{"compound": "KPbVO4", "space_group": "P2_1", "system": "non-spin-polarized", "method": "r2SCAN", "bulk modulus [GPa]": 29}
{"compound": "LaCu2", "space_group": "P6/mmm", "method": "r2SCAN", "density of states within about 0.2 eV of the Fermi level [states/eV per atom]": 0.585, "mean Fermi velocity [10⁵ m/s]": 5.695, "Drude plasma energy (mean over directions) [eV]": 5.259, "Drude plasma energy (in the basal plane) [eV]": 5.643, "Drude plasma energy (along c) [eV]": 4.391, "resistivity times mean free path, ρλ (mean over directions) [10⁻¹⁶ Ω m²]": 11.35}
{"compound": "ordered W0.5Mo0.5Te2", "system": "2D slab, uniaxial strain εyy = +1.5%, y in-plane and ⊥ shortest lattice vector", "method": "HSE06@PBE", "electron affinity [eV]": 3.27}
{"compound": "Ca3Ti2N6", "space_group": "C2/m", "method": "r2SCAN", "largest atomic moment [μB]": 0.34, "magnetisation [T]": 0.00, "lead of parallel spins over the best other order [meV per magnetic atom]": -42}
{"compound": "ordered K0.75Li1.25S", "space_group": "P-43m", "method": "PBEsol", "mean electron effective mass [electron masses]": 0.37}
{"compound": "FrAgAt2", "space_group": "I-4m2", "method": "r²SCAN+rVV10", "density [g/cm³]": 7.02, "energy above competing phases [meV/atom]": 25}
{"compound": "cubic aluminum antimonide", "method": "PBEsol", "volume [Å³ per atom]": 29.2, "expt.": "volume = 28.86 Å³/atom (diffraction)"}
{"compound": "Co4Si", "space_group": "R-3m", "method": "r2SCAN", "largest atomic moment [μB]": 1.89, "magnetisation [T]": 1.40, "size of the spin polarisation at Fermi level [%]": 58, "lead of parallel spins over the best other order [meV per magnetic atom]": 86}
{"compound": "ZB gallium arsenide", "system": "at 2 gigapascals", "method": "GW (G₀W₀@PBE)", "computed smallest direct gap [eV]": 1.233, "expt.": "GaAs (sphalerite, F-43m) at ambient pressure: band gap = 1.43 eV (at Γ)"}
{"compound": "Pd3Pb2Se2", "space_group": "R-3m", "method": "PBEsol", "logarithmic mean energy of the phonons that couple [meV]": 7.0, "London penetration depth without defects [nm]": 104, "coherence length without defects [nm]": 123, "spread of the superconducting gap over the Fermi surface [%]": 47, "product of λ and the phonons' mean square energy [meV²]": 75}
{"compound": "ordered Ge0.5Si0.5S2", "space_group": "I-4", "system": "[001] axis strained uniaxially by -1.5%", "method": "PET-OMat-S (machine-learned potential)", "energy relative to the unstrained cell [meV/atom]": 0.274, "uniaxial stress, positive in tension [GPa]": -0.261}
{"compound": "TaW2CN2", "space_group": "P-6m2", "method": "r2SCAN", "formation energy [eV per atom]": -0.64}
{"compound": "W5Ge3", "space_group": "I4/mcm", "method": "r2SCAN", "formation energy [eV per atom]": 0.23}
{"compound": "SrLuCuTe3", "space_group": "Cmcm", "method": "r²SCAN+rVV10", "volume [Å³ per atom]": 28.6}
{"compound": "Ca paired with O in Al16Ga16In4N36", "method": "VASP (HSE06 on PBE+U geometries)", "level above the valence edge [eV]": 0.4360, "barrier to hole capture [eV]": 2.24e-05, "log10 of the hole capture coefficient [cm³/s]": -7.60, "luminescence energy [eV]": 2.70}
{"compound": "SrZr(BO3)2", "space_group": "R-3", "method": "r2SCAN", "density [g/cm³]": 4.02, "energy above competing phases [meV/atom]": -3, "cohesive energy [eV/atom]": 6.86}
{"compound": "HfMo2", "space_group": "Fd-3m", "method": "PBE", "density [g/cm³]": 11.32, "energy above competing phases [meV/atom]": -115, "cohesive energy [eV/atom]": 6.51, "states at Fermi level [per eV per atom]": 0.51, "expt.": "HfMo2 (phase not stated): density = 11.5 g/cm³ (approximate)"}
{"compound": "Cs2PtH4", "space_group": "P4_2/mnm", "method": "r2SCAN", "formation energy [eV per atom]": -0.49}
{"compound": "Cs2BaEuI6", "space_group": "R3", "method": "PBE", "formation energy [eV per atom]": -1.67}
{"compound": "strontium hydride iodide", "space_group": "P4/nmm", "method": "r2SCAN", "formation energy [eV per atom]": -1.37}
{"compound": "CaPt2As2", "space_group": "P4/nmm", "method": "r2SCAN", "density [g/cm³]": 10.00, "cohesive energy [eV/atom]": 4.62, "states at Fermi level [per eV per atom]": 0.522}
{"compound": "molybdenum diselenide", "space_group": "P6_3/mmc", "method": "r2SCAN", "mean electron effective mass [electron masses]": 0.51, "expt.": "MoSe2 (P63/mmc): electron mass = 0.8 m_e (monolayer)"}
{"compound": "RbCu2TaSe4", "space_group": "Ama2", "method": "r²SCAN+rVV10", "density [g/cm³]": 5.66, "energy above competing phases [meV/atom]": -11, "cohesive energy [eV/atom]": 4.39}
{"compound": "SrMg4Sn3", "space_group": "P4/mmm", "method": "r2SCAN", "volume [Å³ per atom]": 27.2}
{"compound": "BeTh2O4Se", "space_group": "Pbcm", "method": "DD-RSH-CAM with spin-orbit coupling", "computed excess of the least direct gap over the band gap by DD-RSH-CAM [eV]": 0.00}
{"compound": "ordered Ga0.5Al0.5N", "space_group": "P3m1", "system": "biaxial ε∥ = +1%, (0001) plane", "method": "rSCAN", "volume [Å³ per atom]": 11.2}
{"compound": "MoCoSi", "space_group": "Cmcm", "method": "r2SCAN", "density [g/cm³]": 8.45, "energy above competing phases [meV/atom]": -66, "cohesive energy [eV/atom]": 5.43, "states at Fermi level [per eV per atom]": 0.62}
{"compound": "rock-salt HfN", "space_group": "Fm-3m", "system": "+3% uniaxial strain along [001], other dimensions held", "method": "PBEsol", "lowest optical phonon at the zone centre (negative if imaginary) [cm⁻¹]": 420.2, "resistivity from phonons at 300 K (in the basal plane) [μΩ cm]": 12.02, "resistivity from phonons at 300 K (along c) [μΩ cm]": 16.53, "electron-phonon coupling constant λ": 0.814, "electrons' mean free path at 300 K [nm]": 5.203, "expt.": "unstrained HfN (Fm-3m): resistivity = 33 μΩ cm (295 K, handbook value); unstrained HfN (cubic, Fm-3m): resistivity = 33 μΩ cm (298 K)"}
{"compound": "TiPtAl3", "space_group": "I4/mmm", "method": "r2SCAN", "density [g/cm³]": 6.42, "energy above competing phases [meV/atom]": 54, "cohesive energy [eV/atom]": 4.97, "states at Fermi level [per eV per atom]": 0.40}
{"compound": "double perovskite LiLa2NbO6", "method": "HSE06", "computed band gap [eV]": 5.16}
{"compound": "NaCa2Rh2H9", "space_group": "P-3m1", "method": "r2SCAN", "resistivity at 300 K of a square wire 8 nm wide in r2SCAN [μΩ cm]": 57.4}
{"compound": "CaSbO2I", "space_group": "I4mm", "method": "PET-MAD, harmonic (on a structure that the potential relaxed and DFT didn't)", "lowest optical phonon at Γ (negative if imaginary) by a learned potential [cm⁻¹]": 69, "highest phonon at Γ without the LO shift by a learned potential [cm⁻¹]": 444, "lowest phonon among the waves that double the cell (negative if imaginary) by a learned potential [cm⁻¹]": 40, "most imaginary phonon (negative, or 0 if there is none) by a learned potential [cm⁻¹]": 0, "top of the phonon spectrum by a learned potential [cm⁻¹]": 569, "mean phonon frequency by a learned potential [cm⁻¹]": 235}